compound; symmetry; case; lab value; method; remark; result
La4MnOS6; P63mc, hexagonal; -; volume = 22.12 Å³/atom (diffraction); r2SCAN; -; volume 22 Å³ per atom
amorphous Si54Al24Y22 oxynitride with 18% N; -; -; -; r2SCAN+rVV10; a learned potential made the glass; "mean Born charge (Al) 2.74 e; mean Born charge (N) -2.19 e; mean Born charge (O) -1.90 e; mean Born charge (Si) 3.17 e; mean Born charge (Y) 3.59 e"
Ti2Mn3Fe; R-3m, rhombohedral; -; -; r2SCAN; -; "mean Bader charge (Ti) 1.26 e; mean Bader charge (Mn) -0.55 e; mean Bader charge (Fe) -0.86 e"
Sr2ZnN2; I4/mmm, tetragonal; C_N center; -; HSE06; -; "transition level above valence band (+1/0) 0.42 eV; transition level below conduction band (+1/0) 1.25 eV; transition level above valence band (0/-1) 1.05 eV; transition level below conduction band (0/-1) 0.63 eV"
Sc2MgIr; P4/mmm; -; -; r2SCAN; -; "mean Bader basin volume (Sc) 12.6 Å³; mean Bader basin volume (Mg) 20.2 Å³; mean Bader basin volume (Ir) 32.2 Å³"
TaRhPt4; C2/m, monoclinic; -; -; r2SCAN; metallic, and in good metals electrons carry most of the heat; "bulk over shear modulus 2.63; longitudinal sound speed 4.67 km/s; transverse sound speed 2.35 km/s; mean sound speed 2.63 km/s; Debye temperature 316 K; minimum lattice thermal conductivity 0.85 W/(m K)"
HfSnSe2Te2; C2/m, monoclinic; -; -; r2SCAN+D3(BJ); doubtful: it relaxed to a cell whose proportions differ from the given one's by over 8%; formation energy -0.7 eV per atom
Ta2CAs; P63/mmc, hexagonal; -; -; r2SCAN; -; states at Fermi level with spin-orbit coupling 0.28 per eV per atom